| formula | symmetry | system | theory | remark | result | observed |
|---|---|---|---|---|---|---|
| Y3Pt2Zn | P4/mmm | - | r2SCAN meta-GGA | - | lightness (L*) 76; a* coordinate in CIELAB color space 1; CIELAB b* 17; CIELAB chroma C* 17 | - |
| magnesium silicide (Mg15Si) | No. 187 | - | r2SCAN meta-GGA | - | Si-3p N(EF) per eV per Si atom 0.69 | - |
| barium hafnium sulfide (Ba2HfS4) | No. 139 | hole-type charge carriers | HSE06 + SOC | - | maximum power factor per unit relaxation time (PF/τ) at 300 K 22 ×10¹⁰ W/(m K² s); maximum power factor per unit relaxation time (PF/τ) at 600 K 45 ×10¹⁰ W/(m K² s); maximum power factor per unit relaxation time (PF/τ) at 900 K 57 ×10¹⁰ W/(m K² s) | - |
| wurtzite-derived magnesium germanium nitride | - | Ge_N, site 4a at 0.1 0.14 0.41 | r2SCAN with HSE06 band edges | further charges may be stable | emission linewidth at 300 K for hole capture by the -1 charge state 0.47 eV | - |
| tetrairon nitride (100) (Pm-3m)/copper aluminum ditelluride (001) (I-42d) | - | - | r2SCAN+rVV10 | this method failed a lab check: work of separation | work of interfacial separation 2.42 J/m² | - |
| Sc3AsSeS | No. 44 | -1% biaxial strain in the (001) plane | HSE12s | - | calculated E_gap 0.00 eV | - |
| bismuth tantalum oxide (Bi7Ta3O18) | No. 1 | Bi_i | r2SCAN with HSE06 band edges | further charges may be stable | (3+/1+) defect level above the top of the valence band 2.51 eV; (3+/1+) defect level below the bottom of the conduction band 1.15 eV | - |
| strontium yttrium manganese sulfide (Sr2YMnS5) | No. 36 | at 300 K | r2SCAN meta-GGA | - | ω at 50% κph accumulation (100 nm grains) 54 cm⁻¹; ω at 90% κph accumulation (100 nm grains) 141 cm⁻¹ | - |
| Cu2ZnSiTe2S2 | No. 42 | - | r2SCAN meta-GGA | - | stiffness coefficient c11 106 GPa; stiffness coefficient c12 28.7 GPa; stiffness coefficient c13 54.4 GPa; stiffness coefficient c22 131 GPa; stiffness coefficient c23 51.6 GPa; stiffness coefficient c33 94.6 GPa | - |
| InGa2Al3N6 | P3m1 | -1.5% biaxial strain in the (0001) plane | SevenNet-0 (machine-learned potential) | - | total energy per atom referenced to zero strain 6.318 meV/atom; mean in-plane normal stress in the tension-positive convention -5.828 GPa | - |
| ZnGaPS | No. 160 | - | HSE06 hybrid DFT | - | calculated smallest valence-to-conduction band separation at the same k-point 2.77 eV; crystallographic density Dx 4.06 g/cm3; signed distance to the hull of all other phases (positive above) 28 meV/atom | - |
| bismuth nickel oxide (BiNi4O8) | No. 148 | - | r2SCAN+U | - | bulk modulus 124 GPa | - |
| V2Te3Se | No. 6 | - | r2SCAN+rVV10 | - | maximum spin moment within an atomic sphere 1.52 Bohr magnetons | - |
| BaCuTeF | No. 129 | - | HSE06 hybrid DFT | - | calculated E_gap 1.89 eV | band gap 2.3 eV (298 K, bulk sample) |
| Ca3NiPt8 intermetallic | No. 166 | - | r2SCAN meta-GGA | - | mean Bader basin volume V_Bader of Ca 12.7 Å^3; mean Bader basin volume V_Bader of Ni 13.2 Å^3; mean Bader basin volume V_Bader of Pt 20.4 Å^3 | - |
| MgO | Fm-3m | electrons | r2SCAN + SOC | - | thermopower S with 1e+18 carriers/cm³ at 900 K -508 uV/K; thermopower S with 1e+19 carriers/cm³ at 900 K -313 uV/K; thermopower S with 1e+20 carriers/cm³ at 900 K -136 uV/K | - |
| indium gallium phosphide (In2GaP3) | No. 8 | neutral v_Ga (site 1 of 2), 36-atom cell, from the pure elements | r2SCAN meta-GGA | - | defect formation energy 4.64 eV | - |
| C14 SrMg2 | P63/mmc | - | r2SCAN meta-GGA | - | bulk modulus 27 GPa | - |
| glassy (ZrO2)0.627(Ta2O5)0.183(HfO2)0.189 | - | - | r2SCAN meta-GGA | a learned potential made the glass | dielectric constant κ (static) 21.624 | - |
| lithium niobate (LiNbO3) | No. 99 | - | r2SCAN meta-GGA | - | magnitude of the Nb quadrupole coupling constant 28.3 MHz; position of the highest-frequency peak in the niobium NQR spectrum 4.72 MHz | LiNbO3 (R3c): quadrupole coupling 22.02 MHz (for Nb, for ⁹³Nb) |
| SrSbS2F | P-1 | Sn on Sb's site, site 2i at 0.27 0.6 0.63 | r2SCAN+rVV10 with HSE06 band edges | - | (0/1−) defect level above the top of the valence band 1.17 eV; (0/1−) defect level below the bottom of the conduction band 0.89 eV | - |
| Cr2FeIr intermetallic | No. 71 | - | r2SCAN meta-GGA | - | formation energy from the elements -0.04 eV/atom | - |
| La2Ir3AgGa4 intermetallic | No. 115 | - | r2SCAN meta-GGA | - | n(Ag 4d) per atom summed over filled states 9.7; Ag 4d-band center vs. EF (occupied states) -5.66 eV; n(Ga 4s) per atom summed over filled states 1.2; Ga 4s-band center vs. EF (occupied states) -6.95 eV; n(Ga 4p) per atom summed over filled states 2.1; Ga 4p-band center vs. EF (occupied states) -3.22 eV | - |
| Pb2O3 | R-3 | - | r2SCAN meta-GGA | - | calculated E_gap 2.04 eV | - |